Simulation summary

r2SCAN+rVV10 predicts that Sr2PbUS6 (space group R3, No. 146) has a cell volume per atom of 27.7 Å³/atom.
r2SCAN gives OsGaO4 (space group P21/c, No. 14) ((100) biaxial strain, ε = -1%) a cell volume per atom of 10.3 Å³/atom.
HSE06+D3 predicts that Hf2TiS4Se2 (space group Cm) (-0.5% biaxial strain in the (001) plane) has a cell volume per atom of 22.4 Å³/atom.
r2SCAN+rVV10 predicts that MnSn2S3 (space group Pnma) has a cell volume per atom of 24.0 Å³/atom.
r2SCAN predicts that SrIrPtGa2 (space group P4/nmm) has a cell volume per atom of 19.3 Å³/atom.
As measured, Mn3Sn (P63/mmc) has a volume of 15.77 Å³/atom (diffraction). r2SCAN predicts that Mn3Sn (space group Fm-3m, No. 225) has a cell volume per atom of 16.3 Å³/atom.
r2SCAN+rVV10 gives Cs2NpO2Cl4 (space group I4/mmm, No. 139) a cell volume per atom of 29.6 Å³/atom.
HSE06 gives TiPtGa (space group P63/mmc, No. 194) a cell volume per atom of 15.1 Å³/atom.
r2SCAN gives Sr2IrPt3Sn4 (space group P-4m2) a cell volume per atom of 22.8 Å³/atom.
optB86b-vdW predicts that CdI2-type ZrTe2 has a cell volume per atom of 29.7 Å³/atom.
HSE06 gives TiNb2Pt (space group Ama2) a cell volume per atom of 16.6 Å³/atom.
r2SCAN+rVV10 predicts that MgAl2Te4 (space group I-4, No. 82) has a cell volume per atom of 32.3 Å³/atom.
r2SCAN+U+rVV10 predicts that LiCu2O3 (space group Immm, No. 71) has a cell volume per atom of 8.7 Å³/atom.
r2SCAN predicts that Zr4NbC4 (space group I4/m, No. 87) has a cell volume per atom of 14.1 Å³/atom.
PET-MAD-S 1.6 (machine-learned potential) predicts that Pb2Zn2BiSbF2 (space group P4mm, No. 99) has a cell volume per atom of 22.2 Å³/atom.
rSCAN predicts that SrAl2C2 (space group P-3m1) (+1.6% biaxial strain in the (0001) plane) has a cell volume per atom of 14.5 Å³/atom.
Experiment gives unstrained Ca3SiO (Pnma) a volume of 20.98 Å³/atom (diffraction). HSE06 gives orthorhombic antiperovskite Ca3SiO (space group Pnma, No. 62) (-2.25% strain applied along the [100] axis) a cell volume per atom of 20.6 Å³/atom.
r2SCAN+rVV10 predicts that MgGa2As2S4 (space group R-3m, No. 166) has a cell volume per atom of 21.8 Å³/atom.
r2SCAN predicts that LaCr2B3 (space group P-3m1, No. 164) has a cell volume per atom of 14.2 Å³/atom.
r2SCAN gives Ca3MgO8 (space group R-3, No. 148) a cell volume per atom of 12.2 Å³/atom.
LAK gives Sc3AgIn2 (space group P4/mmm, No. 123) a cell volume per atom of 22.8 Å³/atom.
r2SCAN+rVV10 gives Zn(N3)2 (space group C2, No. 5) a cell volume per atom of 13.5 Å³/atom.
WC predicts that LiRhSe2 (space group P-3m1, No. 164) (16 GPa) has a cell volume per atom of 14.7 Å³/atom.
r2SCAN predicts that NaInO2 (space group R-3m) has a cell volume per atom of 12.4 Å³/atom.